First-principles data

Q: What does DFT-PBEsol give for Nd₂YSbO₇ (space group C222₁)?
A: The volume is 14 Å³ per atom.

Q: What does AMSET without the carriers' screening of phonons (r²SCAN's bands fitted to HSE06's, with spin-orbit coupling) give for NaMgBi (space group P4/nmm) (temperature: 900, bands: hse06, carriers: holes, doping: 19)?
A: The Seebeck coefficient with 10¹⁹ holes per cm³ at 900 K by AMSET is 60 μV/K, the peak power factor with holes at 900 K by AMSET is 17.1 μW/(cm K²), the peak power factor with holes at 900 K by AMSET along the best axis is 24.1 μW/(cm K²), the ratio of the best axis's peak power factor with holes at 900 K by AMSET to the worst axis's at that doping is 6.9 and the peak figure of merit with holes at 900 K for an assumed lattice is 0.69.

Q: What does DD-RSH-CAM give for RbNiO₆I (space group P312) (at a pressure of 6 GPa)?
A: The onset of strong absorption (10 per μm) is 5.062 eV, the reflectance at 589 nm is 10.56 %, the refractive index at 589 nm is 1.963, the extinction coefficient at 589 nm is 0.000, the refractive index at 193 nm is 1.462 and the extinction coefficient at 193 nm is 1.256.

Q: What does DFT-HSE06 give for ordered In₀.₂₅Ga₀.₇₅N (space group Pmm2) (at a pressure of 16 GPa)?
A: The calculated smallest direct gap is 2.481 eV.
Experimentally, In0.25Ga0.75N (alloy, P63mc) has a band gap of 2.55 eV (film, 105 nm, 295 K, optical transmission).

Q: What does DFT-HSE06 give for Nb₅Pb₃ (space group Cmmm)?
A: The lowest optical phonon at the zone centre (negative if imaginary) is 69.25 cm⁻¹.

Task: estimate the r²SCAN + SOC result for n-type conduction in Cu₂ZnSnTe₂Se₂ (space group Fmm2) (remark: The undoped crystal's own electrons and holes change the coefficient by 10 μV/K or more up to 10²⁰ per cm³ at 300 K, up to 10²⁰ at 600 K and up to 10²⁰ at 900 K, and the second set's often at heavier doping and lower temperature too. Those values, of which some even have their sign reversed, hang on the overlap, and on giving electrons and holes the same relaxation time. r2SCAN can close a real gap. HSE06 gives these bands a gap of 0.19 eV).
Answer: highest power factor over relaxation time (300 K) 2.4 ×10¹⁰ W/(m K² s), highest power factor over relaxation time (600 K) 8.9 ×10¹⁰ W/(m K² s) and highest power factor over relaxation time (900 K) 18 ×10¹⁰ W/(m K² s)

Task: estimate the r²SCAN+rVV10 result for Pb₂InI₅ (space group I4/mcm).
Answer: shear modulus 10.3 GPa, Young's modulus 26.5 GPa, Poisson ratio 0.29, density 6.53 g/cm³, hydrostatic bulk modulus 20.7 GPa and universal anisotropy index 0.43

Task: estimate the r²SCAN+rVV10 result for BaGeSe₂ (space group Pmc2₁).
Answer: rms displacement at 298 K (Ba, a) 0.099 Å, rms displacement at 298 K (Ba, b) 0.102 Å, rms displacement at 298 K (Ba, c) 0.118 Å, rms displacement at 298 K (Ge, a) 0.124 Å, rms displacement at 298 K (Ge, b) 0.140 Å and rms displacement at 298 K (Ge, c) 0.109 Å

Q: What does DFT-r2SCAN give for Pd3Ag2Sb2 (space group R-3m)?
A: The unscreened plasma energy of free electrons is 5.32 eV, the least unscreened plasma energy over polarisations is 2.55 eV, the lowest plasmon is 12.46 eV, the plasmonic quality −ε1/ε2 at 633 nm is 0.31, the sunlight absorbed by an opaque piece is 40 % and the daylight through a 10 nm film is 30 %.

Task: estimate the HSE06+D3 result for Bi3B5O12 (space group Pnma).
Answer: volume 12 Å³ per atom
In the lab, Bi3B5O12 (Pnma) shows a volume of 11.72 Å³/atom (diffraction).

Task: estimate the DFT (LDA) result for Cs5ClI4 (space group Immm) (remark: doubtful: it includes the strain energy of another functional's geometry).
Answer: formation energy -1.9 eV per atom

Q: What does DFT-HSE06 give for Cu₂NiGaS₄ (space group I4̄2m)?
A: The calculated least direct gap is 0.36 eV.